First-principles data

delafossite AgInO2 (R-3m)
functional: ωB97X
calculated band gap: 6.49 eV
experiment: band gap 2.05 eV (3-layer polytype, powder, diffuse reflectance)